Task: estimate the DFT (r2SCAN) result for RbAuF6 in R-3, No. 148.
Answer: magnetic moment per atom 0.00 μB/atom

Q: What does DFT (r2SCAN) give for KBi2InO6 in R3, No. 146?
A: The εs is 20.0.

Task: estimate the DFT (r2SCAN) result for Bi2Mg2Ti2O9 in Pbam, No. 55.
Answer: magnetic moment per atom 0.00 μB/atom

Task: estimate the DFT (r2SCAN) result for half-Heusler NbRuSb.
Answer: atomic volume 19.5 Å³/atom

Q: What does WC give for BiOF in R-3m (remark: doubtful: it includes the strain energy of another functional's geometry)?
A: The relative energy vs. the P4/nmm polymorph is 13.22 meV atom⁻¹.

Q: What does DFT-PBEsol give for Ge5Si in P3m1, No. 156 (remark: without LO-TO splitting)?
A: The highest phonon wavenumber at q = 0 (without LO–TO splitting) is 392 1/cm.

Q: What does DFT (LDA) give for ScNi2Sn in Fm-3m, No. 225 (on the lattice of ScPd2Sn)?
A: The magnetic moment per atom is 0.00 μB/atom.

Q: What does hybrid DFT (HSE06) give for Rb2SrBeI6 in C2/c, No. 15?
A: The calculated smallest direct gap is 4.81 eV.

Task: estimate the r2SCANh result for BeAl2S4 in Pnma.
Answer: calculated smallest direct gap 2.78 eV and density 2.52 g/cc

Task: estimate the DFT-PBEsol result for LaPtCd2 in Cmcm, No. 63.
Answer: electron-phonon resistivity at 300 K along the direction of highest conductivity 17.60 uOhm cm, ratio of the largest to the smallest principal resistivity 3.04, Ziman resistivity ρe-ph at T = 77 K 5.92 uOhm cm, relative temperature coefficient of the electron-phonon resistivity, d(ln ρ)/dT, at 300 K 0.34 % per K, Drude relaxation time at 300 K 14.5 fs and ħω_p (PBEsol) 3.45 eV

Task: estimate the r2SCAN+rVV10 result for CsTaS3 in Cmc21.
Answer: density 4.89 g/cc, formation energy ΔEcp relative to the most competing phases -47 meV atom⁻¹ and atomisation energy per atom 5.04 eV per atom

Task: estimate the DFT (r2SCAN) result for YNiP in P63/mmc, No. 194.
Answer: elastic shear modulus 65 GPa and Young's modulus 168 GPa

Q: What does DFT (r2SCAN) give for WMo2Co3P3 in Amm2, No. 38?
A: The magnetic moment per atom is 0.06 μB/atom.

Task: estimate the DFT (r2SCAN) result for GdNiIr4 in Cmmm, No. 65.
Answer: magnetic moment per atom 0.57 μB/atom

Task: estimate the DFT-PBEsol result for Tl2SiF6 (thallium(I) hexafluorosilicate) in Fm-3m, No. 225.
Answer: calculated minimum direct band gap 4.771 eV

Q: What does DFT-PBEsol give for Sc2GaN3 in I4/mmm, No. 139?
A: The density is 5.210 g/cc, the mean nearest-neighbour (NN) spacing is 2.153 Å, the lattice constant a is 3.126 Å, the lattice parameter c is 13.15 Å and the avg. NN distance at the Ga site (6 neighbors) is 2.193 Å.

Task: estimate the DFT-PBE result for zinc-blende aluminium nitride (+0.8% biaxial strain in the (001) plane).
Answer: wavenumber of the lowest-lying optical phonon at the Brillouin zone centre (negative if imaginary) 623.9 1/cm and average high-frequency dielectric constant 4.676
In the lab, unstrained AlN (zinc blende, F-43m) shows an electronic permittivity of 4.2.

Q: What does r2SCAN+U give for Yb2VO4 in P42/ncm?
A: The highest magnetic moment on any atom is 1.46 Bohr magnetons, the Js is 0.14 T, the abs(P(EF)) is 100 % and the energy change from FM to the most stable non-FM ordering is 23 meV per magnetic atom.

Task: estimate the DFT (r2SCAN) result for Rb2LiCoF6 in Fm-3m, No. 225.
Answer: magnetic moment per atom 0.00 μB/atom

Task: estimate the DFT (r2SCAN) result for RbMnOF in Cc, No. 9.
Answer: density 3.98 g/cc and atomisation energy per atom 4.09 eV per atom

Q: What does DFT (LDA) give for ordered AlP0.5As0.5 in P-4m2, No. 115 (+1.5% biaxial strain in the (001) plane)?
A: The elastic strain energy is 3.581 meV atom⁻¹ and the ⟨σ∥⟩ (tension positive) is 1.782 GPa.

Q: What does hybrid DFT (HSE06) give for Ba2AgSb in Fm-3m?
A: The magnetic moment per atom is 0.00 μB/atom.

Q: What does DFT (r2SCAN) give for CaCO3 (calcium carbonate) in R3m, No. 160?
A: The atomic volume is 11.3 Å³/atom.
Experimentally, CaCO3 (R-3c) has a volume of 12.20 Å³/atom (diffraction).

Task: estimate the DFT-PBEsol result for ordered Zr0.5Ti0.5N in R3m, No. 160.
Answer: DOS within ~0.2 eV of EF 0.407 states/eV per atom, mean carrier speed at the Fermi energy 4.373 10⁵ m/s, direction-averaged ωp 4.238 eV, intraband plasma frequency ωp (E ∥ ab) 4.319 eV, Drude ħω_p (c-axis component) 4.073 eV and (ρλ)_avg over directions 13.19 10⁻¹⁶ Ω m²

Q: What does GW (G0W0@r2SCAN) give for AlPS4 (aluminium thiophosphate) in P222, No. 16 (start: r²SCAN)?
A: The calculated Eg is 4.61 eV.

Task: estimate the rev-vdW-DF2 result for GaSbTe in Pmc21, No. 26.
Answer: exfoliation energy normalised by in-plane area 14.8 meV/Å^2

Task: estimate the DFT (r2SCAN) result for Rb2SbF5 (rubidium pentafluoroantimonate(III)) in Cmcm, No. 63.
Answer: high-frequency dielectric constant ε∞ 2.32, wavenumber of the lowest optical phonon at the Γ point 34 1/cm and max. Gamma-point phonon frequency (incl. LO/TO splitting) 559 1/cm

Q: What does DFT (r2SCAN) give for Rb2Mn3O4 in C2/c, No. 15?
A: The density is 4.67 g/cc, the formation energy ΔEcp relative to the most competing phases is 5 meV atom⁻¹ and the atomisation energy per atom is 4.25 eV per atom.

Task: estimate the r2SCAN0 result for CsRbBr2 in P4/mmm.
Answer: calculated Eg 6.48 eV

Q: What does DFT (r2SCAN) give for LuMgRuBi in F-43m, No. 216?
A: The formation energy is -0.09 eV per atom.

Q: What does DFT (r2SCAN) give for AgF in P63/mmc?
A: The atomic volume is 14.2 Å³/atom.
When AgF (Fm-3m) is measured, the volume is 14.89 Å³/atom (diffraction).

Task: estimate the DFT (r2SCAN) result for LuMg2Ni in Cmcm.
Answer: calculated Eg 0.00 eV